DFT results

Calculations on Au3Cu4Si in P4/mmm, no. 123 (at p = 6 GPa) with DFT (PBEsol) yield a calculated energy gap of 0.00 eV.

With DFT (r2SCAN), we obtain for Y3In11 in Immm, no. 71 a CIELAB lightness L* of 86, a CIELAB a* (+ red, − green) of 1, a CIELAB b* of -1 and a chroma (C*ab) of 1.

Calculations on Rb2OsO5 in I4mm, no. 107 (gap: own) with r2SCAN with the gap of VASP's r2SCAN, with independent particles yield a film n at 193 nm of 1.59 and an extinction coefficient κ of the film at a wavelength of 193 nm of 0.07.

With DFT (r2SCAN), we obtain for Mg4AgZn2 in R-3m, no. 166 an EFG Vzz (Ag) of 0.52 ×10²¹ V/m², an Ag quadrupolar asymmetry parameter ηQ of 0.00, an EFG Vzz (Zn) of -0.29 ×10²¹ V/m², a Zn quadrupolar asymmetry parameter ηQ of 0.00, a magnitude of CQ(Zn) of 0.854 MHz and a highest Zn NQR frequency of 0.256 MHz.

With DFT (r2SCAN), we obtain for Zn2Ga6Al in R3, no. 146 an EFG Vzz (Al) of -1.24 ×10²¹ V/m², an Al quadrupolar asymmetry parameter ηQ of 0.00, a magnitude of CQ(Al) of 4.38 MHz and a highest Al NQR frequency of 1.31 MHz.

Calculations on AuCr2Se4 in Fd-3m with DFT (r2SCAN) yield an E_f of -0.61 eV atom⁻¹.

Calculations on Zr2ON2 in P1, no. 1 with hybrid DFT (HSE06) yield a calculated minimum direct band gap of 3.00 eV and a calculated E_gap with SO coupling of 2.95 eV.

Calculations on BaMg2PdZn in P4/mmm with DFT (r2SCAN) yield a ρλ figure of merit along the worst transport axis of 21.0 ×10⁻¹⁶ Ω m² and a transport spin polarization Pt of 18 %.

Calculations on CaOsPtSi2 in I-4m2, no. 119 with MACE-MPA-0 (machine-learned potential) yield a C44 of 53.62 GPa, an isotropic Poisson ratio (VRH) of 0.307, a polycrystalline longitudinal sound velocity of 4.826 km/s, a transverse elastic wave velocity in the polycrystal of 2.547 km/s and a θD^el of 329.4 K.

With MS-PBEl, we obtain for Zr2VFe3 in R-3m, no. 166 (remark: doubtful) an E_f of -0.23 eV atom⁻¹.

With DFT (r2SCAN), we obtain for amorphous Pr0.9Sr0.1O1.45 on GaN (remark: a learned potential made the glass) an insulator density of 6.090 g cm⁻³ and an optical dielectric constant of the insulator of 4.099.

Calculations on LaS on top of GaSb (001) with DFT (r2SCAN) yield an interface energy of 0.25 J/m².

With hybrid DFT (HSE06), we obtain for Ba3MnSb2O9 in C2/c, no. 15 a max abs(m) in Mn atomic spheres of 4.23 Bohr magnetons. Experimentally, it has an ordered moment of 4.08 μB (for Mn, 2.3 K, powder neutron diffraction).

Calculations on BaSi6 on β-Ga2O3(100) with DFT (r2SCAN) yield an interface energy of -1.00 J/m².

With r2SCAN+rVV10 with HSE06 band edges, we obtain for substitutional F on the Cl site in orthorhombic CsAgCl2 (4c position, (x, y, z) = (0, 0.72, 0.25), growth chemical potentials minimizing the defect's E_form) a formation energy with the Fermi level at midgap of 0.15 eV.

With rSCAN, we obtain for Nb2C in P-3m1, no. 164 a density of states within about 0.4 eV of the Fermi energy of 0.433 states/eV per atom.